crystal, symmetry, method, mean linear expansion coefficient α at room temperature [ppm/K], Grüneisen parameter at room temperature, molar heat capacity at constant pressure and 300 K [J/(mol K)], S(298.15 K) [J/(mol K)], experimental value
diamond cubic silicon (Si), -, PET-OMAD-S (machine-learned potential), 1.879, 0.298, 20.10, 20.20, "linear thermal expansion coefficient 2.59 10⁻⁶/K (diamond, 300 K), Grüneisen parameter 0.44 (single crystal, 300 K), heat capacity 20 J/(mol K) (cubic, single crystal), standard entropy 18.7 J/(mol K) (298.2 K, heat capacity integration)"
rock-salt scandium monoselenide (ScSe), Fm-3m, PET-OMAD-S (machine-learned potential), 10.24, 1.481, 47.54, 64.02, -
cubic chromium (Cr), Im-3m, PBE, 6.719, 1.613, 22.75, 22.80, "linear thermal expansion coefficient 6.3 10⁻⁶/K, Grüneisen parameter 1.19, heat capacity 23.35 J/(mol K) (bcc), standard entropy 23.77 J/(mol K)"
tetragonal Li₄SeS, P4/mmm, PBEsol, 22.88, 1.223, 130.86, 134.28, -
monoclinic BaMg₂As₂, C2/m, PET-OMAD-S (machine-learned potential), 14.21, 1.343, 119.90, 175.70, -
B1 zinc oxide (ZnO), -, PET-OMAD-S (machine-learned potential), 18.17, 2.614, 45.08, 48.36, "ZnO (Fm-3m): linear thermal expansion coefficient 15.9 10⁻⁶/K (nanostructure, 298 K, X-ray powder diffraction); ZnO (P63mc): Grüneisen parameter 0.81; ZnO (hexagonal, P63mc): heat capacity 40.2 J/(mol K) (single crystal); ZnO (wurtzite, P63mc): standard entropy 43.9 J/(mol K)"
monoclinic Ba₂Mg₄Bi₃As, Cm, PET-OMAD-S (machine-learned potential), 15.67, 1.321, 244.4, 420.5, -
rhombohedral NbV₂B₆, R-3m, PET-OMAD-S (machine-learned potential), 5.734, 1.349, 142.38, 109.26, -
zinc-blende GeC, F-43m, LDA, 3.273, 0.825, 32.60, 28.16, -
zinc-blende gallium antimonide (GaSb), F-43m, PBEsol, 6.477, 0.730, 47.80, 77.32, "linear thermal expansion coefficient 6.7 10⁻⁶/K (zincblende), Grüneisen parameter 0.75 (high-temperature value, thermal expansion), heat capacity 11.6 cal/(mol K) (298 K, calorimetry), standard entropy 76.1 J/(mol K) (298 K)"
Sr, Fm-3m, PBEsol, 22.77, 1.077, 25.23, 52.90, "linear thermal expansion coefficient 23 10⁻⁶/K, Grüneisen parameter 0.93, heat capacity 26.8 J/(mol K) (298.15 K, evaluated compilation), standard entropy 52 J/(mol K) (298 K)"
monoclinic Ba₂Mg₄Sb₃As, Cm, PET-OMAD-S (machine-learned potential), 14.09, 1.258, 242.0, 386.7, -
rock-salt hafnium nitride (HfN), Fm-3m, PBEsol, 6.104, 1.847, 40.08, 44.22, "linear thermal expansion coefficient 6.9 10⁻⁶/K (293 to 1373 K, porosity 3.1%), heat capacity 40.4 J/(mol K), standard entropy 45.2 J/(mol K) (cubic, 298 K)"
rock-salt strontium telluride (SrTe), -, PBEsol, 15.27, 1.454, 49.90, 91.58, -
cubic NbMo₃, Fm-3m, PBEsol, 4.969, 1.558, 94.32, 112.28, -
layered LiRhO₂, R-3m, PET-OMAD-S (machine-learned potential), 13.91, 1.388, 79.12, 69.24, -